When TlCeBr6 [R-3] is calculated with r²SCAN+rVV10, the V/N is 33.3 A^3/atom.
When kesterite Cu2CdSnSe4 [I-4] is calculated with PBEsol, the V/N is 24.1 A^3/atom. As measured, Cu2CdSnSe4 (I-42m) has a volume of 24.26 Å³/atom (diffraction).
When tetragonal Sc2Co [I4/mcm] is calculated with r2SCAN, the bulk modulus is 75 GPa.
We ran r2SCAN on cubic PaGe3 [Pm-3m] and found that its lightness (L*) is 79, its redness (a*) is 0.00, its CIELAB yellow-blue coordinate b* is 0.00 and its chroma C* is 0.00.
When SrAgGa2Sn [Imm2] is calculated with r2SCAN, the interband contribution to ε2 at 3 eV is 16 and the interband contribution to ε2 at 5 eV is 5.1.
When PbFe2(AsO4)2(OH)2 [C2/m] is calculated with r²SCAN+U, the hole effective mass along a direction 13° from [101] is 1.1 mₑ, the b-axis hole effective mass is 1.6 mₑ and the hole effective mass along a direction 2° from [10−1] is 5.1 mₑ.
We ran r²SCAN+rVV10 on C4H12F10N2Th2 [P21/c] and found that its nearest-neighbour N–H distance is 1.04 Å, its nearest-neighbour H–C distance is 1.08 Å, its nearest-neighbour H–F distance is 1.65 Å and its nearest-neighbour Th–F distance is 2.27 Å.
When Ba2ZrO4 (001) on molybdenum diselenide (0001) is calculated with r²SCAN+rVV10, the W_sep is 0.422 J m-2, the minimum distance across the interface d_min is 3.44 Å and the interface dipole potential step ΔV is -0.661 eV.
We ran r2SCAN on LiCeClF4 [C2/m] and found that its main component Vzz of the EFG tensor at Li is 0.09 ×10²¹ V/m², its Li quadrupolar asymmetry parameter ηQ is 0.65, its Li quadrupolar coupling magnitude is 0.087 MHz, its highest Li NQR frequency is 0.047 MHz, its main component Vzz of the EFG tensor at Ce is -4.08 ×10²¹ V/m² and its Ce quadrupolar asymmetry parameter ηQ is 1.
We ran r²SCAN+rVV10 on an orthorhombic CsNa2H2F(010) slab [Immm] (9.2-Å-thick slab) and found that its γ_surf is 0.31 J m-2.
We ran r²SCAN with HSE06 band edges on Sr vacancy in Sr3O(CO4) [I4/mcm] (site 8h at 0.18 0.68 0) (remark: further charges may be stable) and found that its (2+/+) charge transition level above the VBM is 0.79 eV, its (2+/+) charge transition level below the CBM is 5.79 eV, its (−/2−) charge transition level above the VBM is 1.26 eV and its (−/2−) charge transition level below the CBM is 5.32 eV.
When orthorhombic ordered Na0.75Li0.25Br [Cmmm] is calculated with HSE06, the calculated Eg is 5.61 eV.
When NaCdBi [P63mc] is calculated with HSE06, the calculated Eg is 0.00 eV.
We ran HSE06+D3 on triclinic C8H8ClNO6 [P-1] (pressure: 2 GPa) and found that its unit-cell parameter a is 4.756 Å, its length of lattice vector b is 8.144 Å, its cell length c is 11.90 Å, its density is 1.899 g cm⁻³, its mean NN distance is 1.164 Å and its d_min(H–first shell) is 0.988 Å.
We ran PBEsol on Pb substituting for Mg (Pb_Mg) in hexagonal MgTi4InC2 [P-6m2] (1 out of 4) and found that its electronic density of states near the Fermi level (within about 0.4 eV) is 0.546 states/eV per atom.
When KFeO3 [R3] is calculated with HSE06, the lowest ω_opt(Γ) (< 0 if imaginary) is 143.3 cm^-1.